1. HoCoGe2 (Cmcm): r2SCAN (remark: 4f levels left out) calculated band gap 0.00 eV
2. Na2Li2Ca8BiSb3O4 (Pmmm): HSE06 calculated band gap 1.11 eV
3. SAt (P-1): HSE06+D3(BJ) calculated band gap 1.89 eV
4. VNiIr6 (Fmmm): r2SCAN calculated band gap 0.00 eV
5. ScSbO4 (Cmmm), in the ScBiO4 lattice: HSE06 calculated band gap 2.58 eV
6. antimonselite (Sb2Se3), +1.5% shear deformation between [001] and [010]: DD-RSH-CAM calculated band gap 1.34 eV [lab value: unstrained Sb2Se3 (orthorhombic, Pnma): band gap 1.2 eV (0 K, approximate)]
7. SmS2 (P21/c): PBEsol calculated band gap 0.00 eV
8. Ti5Re2B6 (Cmmm): r2SCAN calculated band gap 0.00 eV
9. cubic Laves phase LaAl2 (Fd-3m): HISS calculated band gap 0.00 eV [lab value: band gap 0 eV (a metal, no gap)]
10. Sc6CoRu5 (Immm): r2SCAN calculated band gap 0.00 eV
11. CaS3 (Aea2): HSE06 calculated band gap 1.96 eV
12. Ca2SnS3 (P-3m1): MVS calculated band gap 1.94 eV
13. RbTlCl4 (I4_1/a): HSE06 calculated band gap 3.78 eV
14. ZrTaRh2 (Amm2): r2SCAN calculated band gap 0.00 eV
15. BaY2ZnO5 (Pnma): PBE0 calculated band gap 5.48 eV
16. Ca2Ni (I4/mcm): HSE06 calculated band gap 0.00 eV